Simulation summary

[r2SCAN meta-GGA] AgCrSe₂ [R3m]: magnetization = 0.44 T; vs experimental value: saturation moment per atom 0.7 μB (hexagonal delafossite-type, polar R3m, single crystal, in a saturating field, pulsed-field magnetization)
[r²SCAN+rVV10 with HSE06 band edges] InS [R3m], In vacancy, site 3a at 0 0 0 (remark: further charges may be stable): acceptor level (0/-1) above Ev = 0.07 eV, acceptor level (0/-1) below Ec = 1.59 eV
[r2SCAN meta-GGA] SrMgB₂O₅ [P2₁/c], (101̄) surface, outermost layer half a layer of Sr, subsurface Mg, O, O, O, B₄O₄, O, O, O, Mg and 2 Sr: occupied surface-state energy relative to the VBM = 0.67 eV, E_CBM − ESS (lowest unoccupied surface state) = 1.40 eV, mean in-plane tensile surface stress = -1.1 N/m
[r²SCAN + SOC] Rb2SnBr5Cl [I4mm]: split-off energy Δso = 0.29 eV, energy separation of the spin-split valence bands = 0.00 meV, conduction-band spin splitting = 0.00 meV, spin-splitting strength α in the conduction band = 0.05 eV Å
[DFT (PBEsol)] Hg₅Mg₂Te₇ [R3̄m]: formation energy from the elements = -0.26 eV per atom
[SevenNet-0 (machine-learned potential)] Ga₅Al₂As₄Sb₃ [R3m], ε_biax = -0.5% in the (101̄0) plane (remark: without LO-TO splitting): highest-frequency Γ mode without LO–TO splitting = 327 cm^-1
[r2SCAN meta-GGA] η-carbide-type W₃Fe₃N: max. atomic moment = 2.58 μ_B, magnetization = 1.02 T, unsigned degree of spin polarisation at EF = 23 %, energy gain of the FM state over the most stable alternative spin configuration = 105 meV per magnetic atom; vs experimental value: saturation moment per atom 0.326 μB (eta-6 carbide type, polycrystal, 5 K, SQUID magnetometry)
[r²SCAN+U] Ni₂OsO₄ [I4₁/amd]: max. atomic moment = 1.73 μ_B, magnetization = 0.00 T
[r2SCAN meta-GGA] TiTaMo₂ [Fm3̄m]: stiffness coefficient c11 = 292 GPa, stiffness coefficient c12 = 167 GPa, stiffness coefficient c44 = 31.9 GPa
[r2SCAN meta-GGA] Ti₃Si₂ [P4/mbm]: shear modulus = 112 GPa, modulus of elasticity = 270 GPa
[r²SCAN+rVV10] C₆H₁₂MgO₁₄P₂ [P1̄]: stiffness coefficient c45 = -3.5 GPa, stiffness coefficient c46 = -2.6 GPa, stiffness coefficient c56 = 5.7 GPa
[HSE06 hybrid DFT] Mg2Y3Zn [P-3m1]: lowest zone-center optical phonon frequency (negative if imaginary) = 78.54 cm^-1
[r2SCAN meta-GGA] MgB₂C₂ [Cmce], at T = 600 K: median speed of heat-carrying phonons along the highest-κ direction = 6.3 km/s, median heat-carrier lifetime in the most thermally conductive direction = 1.0 ps
[r2SCAN meta-GGA] BaRhIrZn [R3m]: Vzz at the Ba nucleus = -17.5 ×10²¹ V/m², EFG asymmetry parameter η at the Ba site = 0.00, magnitude of the Ba quadrupole coupling constant = 100 MHz, highest NQR transition frequency for Ba = 50.0 MHz, EFG asymmetry parameter η at the Rh site = 0.00
[HSE06 + SOC] Zn0.5625Cd0.4375Se/Zn0.5625Cd0.3125Mg0.125Se on InP(001): conduction-band edge of the second layer above that of the first layer = 0.138 eV, valence-band edge of the first layer above that of the second layer = 0.0817 eV, calculated Eg(first layer) = 1.78 eV, calculated Eg(second layer) = 2.00 eV
[r²SCAN+U shifted to the HSE06 gap] LiVPO₄ [Cmcm]: optical absorption edge at 1 μm⁻¹ (direct transitions only) = 4.88 eV, calculated offset of the absorption onset above the band gap = 0.40 eV, optical absorption edge at 10 μm⁻¹ (direct transitions only) = 5.76 eV, α_dir(589 nm) = 0.00 per μm, ideal PCE at 0.5 μm absorber thickness (direct transitions only) = 0.0 %
[r2SCAN meta-GGA] Li2PtCl4 [P4/mmm]: cell volume per atom = 21.7 A^3/atom
[r2SCAN meta-GGA] Ba(MgₓAg₁₋ₓ)₂Ge₂ (x = 0.75) [I4/mmm], disordered solid solution: formation energy from the elements = -0.51 eV per atom
[r2SCAN meta-GGA] PrAg₂Si₂ [I4/mmm]: N(EF) = 0.22 per eV per atom
[r2SCAN meta-GGA] Sc₃VFe₈ [R3m]: formation energy from the elements = -0.15 eV per atom
[r²SCAN+rVV10] LaSnBr5 [P21/m]: average QTAIM atomic volume of La = 21.4 Å^3, average QTAIM atomic volume of Sn = 24.0 Å^3, average QTAIM atomic volume of Br = 36.6 Å^3
[HSE06 hybrid DFT] SrCaPb2Te4 [Cmmm]: mass density = 6.273 g/cm3, mean distance to the closest neighbouring atom = 3.237 angstrom
[r²SCAN+rVV10] Ba₂PdCu [R3m]: Ba 5p orbital occupancy per atom = 6.0, EF-referenced center of mass of the occupied Ba 5p partial DOS = -14.24 eV, Pd 4d orbital occupancy per atom = 9.6, EF-referenced center of mass of the occupied Pd 4d partial DOS = -2.97 eV, Cu 3d orbital occupancy per atom = 9.8, EF-referenced center of mass of the occupied Cu 3d partial DOS = -2.79 eV
[r2SCAN meta-GGA] w-AlN, Zn at the Al position neighboring Ga at the Al position: Eb (Ga_Al× + Zn_Al• ⇌ (Ga_Al-Zn_Al)•, energy cost of separating the pair) = 0.03 eV, Eb (Ga_Al× + Zn_Al× ⇌ (Ga_Al-Zn_Al)×, energy cost of separating the pair) = 0.02 eV, Eb (Ga_Al× + Zn_Al′ ⇌ (Ga_Al-Zn_Al)′, energy cost of separating the pair) = -0.02 eV
[r²SCAN+U] LaYTi₂O₆ [Pmc2₁] (remark: without LO-TO splitting): highest-frequency Γ mode without LO–TO splitting = 650 cm^-1
[r²SCAN+rVV10] Sr₄As₂Te [Fd3̄m], (111) surface, outermost layer half a layer of As, subsurface Te: surface energy σ = 0.75 J/m2
[r2SCAN meta-GGA] SrReO₄ [I4₁/a]: shear modulus = 34 GPa, modulus of elasticity = 88 GPa
[r²SCAN+rVV10] NaSi [C2/c]: cell volume per atom = 23.2 A^3/atom; vs experimental value: volume 24.23 Å³/atom (293 K, diffraction)
[DD-RSH-CAM] K2TeO3 [P-3], interstitial O (remark: further charges may be stable): acceptor level (0/-1) above Ev = 4.75 eV, acceptor level (0/-1) below Ec = 2.05 eV, double acceptor level (-1/-2) above Ev = 4.85 eV, double acceptor level (-1/-2) below Ec = 1.95 eV
[HSE06 hybrid DFT] Sr2RuAlO6 [Fm-3m] (remark: not the ground state): largest on-site spin moment = 2.072 μ_B
[r2SCAN meta-GGA] LaNi₂Al₃ [P6/mmm]: magnetization M = 0.00 Bohr magnetons per atom
[r2SCAN meta-GGA] Sc8OsPt2 [C2/m]: magnetization M = 0.00 Bohr magnetons per atom